Calculated properties

At the HSE06+D3 level, TaW₄TcS₁₂ (Pmmn, no. 59) shows a cell volume per atom of 17 Å³ per atom. At the r2SCAN+D3(BJ)-ATM level, InTaSe₄ (P2/c, no. 13) shows a cell volume per atom of 25 Å³ per atom. At the DFT (r2SCAN) level, Sc₂Rh₅Sb (Pbam, no. 55) shows a cell volume per atom of 16 Å³ per atom. At the r2SCAN+U+rVV10 level, CuMgP₂O₇ (P-1, no. 2) shows a cell volume per atom of 11 Å³ per atom. According to r2SCAN+rVV10, Sr₆Bi₂PI₃ (C2/m, no. 12) has a cell volume per atom of 38 Å³ per atom. According to DFT (r2SCAN), K₃YSi₂O₇ (P6₃/mmc, no. 194) has a cell volume per atom of 16 Å³ per atom. At the DFT (PBEsol) level, BaScSiF (P4/nmm) shows a cell volume per atom of 24 Å³ per atom. According to r2SCAN+SOC, Ag2ZnSnS4 (I-4) has a cell volume per atom of 23 Å³ per atom. In the lab, CeAsO4 (P21/c) shows a volume of 13.64 Å³/atom (293 K, diffraction). According to r2SCAN+U, CeAsO4 (I41/amd) has a cell volume per atom of 15 Å³ per atom. According to DFT (r2SCAN), BaPtGaAl₂ (I4mm, no. 107) has a cell volume per atom of 22 Å³ per atom. At the DFT (r2SCAN) level, Mg₄PtSn (C2/c, no. 15) shows a cell volume per atom of 22 Å³ per atom. At the DFT (r2SCAN) level, Sn₂CSi (P-6m2, no. 187) shows a cell volume per atom of 22 Å³ per atom. According to r2SCAN+rVV10, C₉H₁₂N₆O₅ (P-1, no. 2) has a cell volume per atom of 9 Å³ per atom. At the DFT (r2SCAN) level, LiTbCu2P2 (P-3m1) shows a cell volume per atom of 15 Å³ per atom. According to DFT (r2SCAN), Ni₆GaTe₂ (I4mm, no. 107) has a cell volume per atom of 14 Å³ per atom. According to DFT (r2SCAN), Sc₄TiN₅ (I4/mmm, no. 139) has a cell volume per atom of 11 Å³ per atom. According to DFT (r2SCAN), Nb₅Au (Cmmm, no. 65) has a cell volume per atom of 18 Å³ per atom. At the DFT (r2SCAN) level, Sc₂CoRh (Fm-3m, no. 225) shows a cell volume per atom of 16 Å³ per atom. At the DFT (r2SCAN) level, TlAgZrF₆ (P312, no. 149) shows a cell volume per atom of 20 Å³ per atom. At the DFT (r2SCAN) level, MnRu₃As₈ (P2/m, no. 10) shows a cell volume per atom of 17 Å³ per atom. In experiments on SrC2O2N2 (R3c), the volume is 12.28 Å³/atom (diffraction). At the DFT (r2SCAN) level, SrC2O2N2 (R3c) shows a cell volume per atom of 12 Å³ per atom. At the r2SCAN+rVV10 level, BaSc₄ReOsSb (Cmcm, no. 63) shows a cell volume per atom of 24 Å³ per atom. According to DFT (r2SCAN), Y₂FeNi₂ (Immm, no. 71) has a cell volume per atom of 18 Å³ per atom. In experiments on CuGaI4 (I-4), the volume is 35.91 Å³/atom (diffraction). According to r2SCAN+rVV10, CuGaI₄ (I-4, no. 82) has a cell volume per atom of 35 Å³ per atom.